DFT results

Crystal	Symmetry	Case	Functional	Remark	Result	experiment
CuF6Ti	P-1, No. 2	-	r²SCAN	-	F_vib including zero-point energy at 50 K 54 meV per atom; F_vib including zero-point energy at 100 K 52 meV per atom; F_vib including zero-point energy at 200 K 40 meV per atom; F_vib including zero-point energy at 298 K 19 meV per atom; F_vib including zero-point energy at 600 K -83 meV per atom; F_vib including zero-point energy at 1000 K -275 meV per atom	-
Fm-3m ThP (100) on top of P42/nmc HfO2 (001)	-	-	r²SCAN+rVV10	this method failed a lab check: work of separation	work of interfacial separation 1.08 J/m2	-
CrMo on amorphous HfO2	-	-	r²SCAN with HSE06 band edges	a learned potential made the glass; doubtful	ΦBp 4.00 eV	-
Ti3CrO	Pm-3m	j: 0.55, double counting: fixed, bands: pbesol, kelvin: 600	PBEsol+DMFT at 600 K with J = 0.55 eV and a fixed double counting	-	relative DMFT spectral weight of the magnetic ions at the poorer gap edge (taken as 0 for no gap or a gap set by a wide band) 0.00 %	-
GaSc6Zn5	Cmmm, No. 65	-	r²SCAN	-	minimum Sc–Zn interatomic distance 2.85 Å; minimum Sc–Ga interatomic distance 2.89 Å	-
ordered Hg0.5Zn0.5S	R3m, No. 160	-	AMSET without the carriers' screening of phonons (r²SCAN's bands fitted to HSE06's, with spin-orbit coupling)	-	ratio of POP to total scattering rate for holes in the pristine crystal at T = 600 K 93 %; p-type power factor anisotropy at 600 K (AMSET, best-axis peak over worst-axis value at the same doping) 4.0; maximum p-type power factor along the best axis at 600 K from AMSET 11.5 μW/(cm K²); p-type conductivity at p = 10¹⁹ cm⁻³ and 600 K (AMSET) 11 S/cm; AMSET carrier mobility at a p-type doping level of 10¹⁹ cm⁻³ and T = 600 K 7 cm2/V·s	-
Ag2HgS3SeSi	Cm, No. 8	Sb on the S site	the study of a defect (r²SCAN, against HSE06's band edges)	-	defect formation energy at mid-gap under the most favorable growth conditions 1.15 eV	-
CaMnCoC2	I-4m2	-	r²SCAN with spin–orbit coupling	-	Co orbital moment for magnetization along the c axis 0.003 Bohr magnetons	-
CuPdPt2	R-3m, No. 166	-	r²SCAN	-	minimum Pt–Cu interatomic distance 2.63 Å; distance between nearest palladium atoms 2.73 Å	-
(110)-oriented HfRu2Si surface	Fm-3m, No. 225	terminated by HfRu2Si over HfRu2Si, from the bulk band edges	HSE06	-	E_vac − E_CBM 3.0 eV	-
Al2B3As3Sb2	Imm2	-	PET-OMat-S (machine-learned potential)	-	lowest q = 0 optical phonon frequency ν_opt (minus sign if imaginary) 41.61 cm⁻¹	-
O8Sc4Ti	Amm2, No. 38	-	r²SCAN	without LO-TO splitting	highest optical phonon frequency at Γ 723 cm⁻¹	-
GdRu4Sn6	I-42m	(001) surface, 9.8 Å film	PBEsol	-	electronic DOS in a window of about ±0.2 eV centered on the Fermi energy 0.684 states/eV per atom; spin polarization near the Fermi level -3.32 %; max. atomic spin moment ms 6.984 Bohr magnetons	-
Ni2TaZr	Amm2, No. 38	-	r²SCAN	-	volume 15 A^3/atom	-
Na2TiS3	C2/m	-	r²SCAN	-	convex hull distance ΔE_hull 0.0 meV per atom; cohesive energy of the solid 4.12 eV per atom; ρ 2.70 g cm⁻³	-
(0001)-oriented SSb2 surface	P-3m1, No. 164	terminated by Sb over Sb and S	r²SCAN+rVV10	-	surface energy per unit area 0.2 J/m2	-
SSe	C2, No. 5	hole carriers	r²SCAN with spin–orbit coupling	-	Seebeck coefficient at 600 K and a carrier concentration of 1e+18 cm⁻³ 649 μV/K; Seebeck coefficient at 600 K and a carrier concentration of 1e+19 cm⁻³ 451 μV/K; Seebeck coefficient at 600 K and a carrier concentration of 1e+20 cm⁻³ 259 μV/K; Seebeck coefficient at 600 K and a carrier concentration of 1e+21 cm⁻³ 108 μV/K	-
GaZr2Te4	C2/m	-	r²SCAN+rVV10	-	reflectance dip wavelength 530 nm; R at the reflectance dip 25 %	-
TiNi2Ga contact to GaSb (001)	-	-	r²SCAN	-	specific interface energy γi 0.90 J/m2	-
CFeSc2Sn	P4/mmm, No. 123	-	r²SCAN	-	calculated energy gap 0.0 eV	-
CuNbO3	P21/c, No. 14	-	r²SCAN with spin–orbit coupling	The undoped crystal's own electrons and holes change the coefficient by 10 μV/K or more up to 10¹⁸ per cm³ at 600 K and up to 10²⁰ at 900 K, and the second set's often at heavier doping and lower temperature too. Those values, of which some even have their sign reversed, hang on the gap, and on giving electrons and holes the same relaxation time. r2SCAN usually makes a gap too narrow. HSE06 gives these bands a gap of 1.80 eV	intrinsic thermopower along the most conductive direction at 600 K -376 μV/K; intrinsic thermopower along the most conductive direction at 900 K -490 μV/K; zero-doping Seebeck coefficient at 600 K in the second most conductive principal direction -624 μV/K; zero-doping Seebeck coefficient at 900 K in the second most conductive principal direction -346 μV/K; undoped Seebeck coefficient along the third-best conducting direction at 600 K -511 μV/K; undoped Seebeck coefficient along the third-best conducting direction at 900 K -469 μV/K	-
CuAu-ordered Ga2SbAs	P-4m2	-	HSE06 with spin-orbit coupling	-	offset of the lowest direct bandgap above the fundamental bandgap (HSE06 hybrid functional with spin–orbit interaction) 0.00 eV; HSE06 band gap reduction due to spin-orbit coupling 0.20 eV	-
N2SiZn	R-3m, No. 166	-	LDA	-	lowest q = 0 optical phonon frequency ν_opt (minus sign if imaginary) 127.6 cm⁻¹	-
C10H20N4O4S	P-1	-	r²SCAN+rVV10	-	convex hull distance ΔE_hull 96 meV per atom; cohesive energy of the solid 4.44 eV per atom; ρ 1.48 g cm⁻³	-
ordered Sn0.75Ge0.25Te	R3m, No. 160	-	r²SCAN+rVV10	-	convex hull distance ΔE_hull 19 meV per atom; cohesive energy of the solid 3.27 eV per atom; ρ 6.25 g cm⁻³; formation enthalpy with spin-orbit coupling -0.199 eV per atom	-
GdCrO3	Pnma	-	HSE06	-	calculated energy gap 4.4 eV	band gap 3.21 eV (powder, UV-Vis diffuse reflectance)
Ag2GeHgS4	Pc, No. 7	-	r²SCAN+rVV10	-	magnetic moment per atom 0.0 μB/atom	-
spinel In2MgS4	-	Sn on the In site	r²SCAN with HSE06 band edges	-	number of unpaired electrons in the +1 charge state 0.00; number of unpaired electrons in the 0 charge state 1; number of unpaired electrons in the -1 charge state 0.00	-
La2O5Sn	Pnma, No. 62	-	r²SCAN+rVV10	-	volume 16 A^3/atom	-
F8K3Li2V	P-3m1, No. 164	-	r²SCAN+U	-	mh* (ab plane) 16 m_0	-
Hf2OTi2	P4/mmm, No. 123	uniaxial ε_[110] = +2%, ε⊥ = 0	r²SCAN	doubtful; without LO-TO splitting	highest optical phonon frequency at Γ 466 cm⁻¹	-
TiCr2	Fd-3m	-	r²SCAN	-	bulk modulus B 213 GPa	TiCr2 (C14, P63/mmc): bulk modulus 159 GPa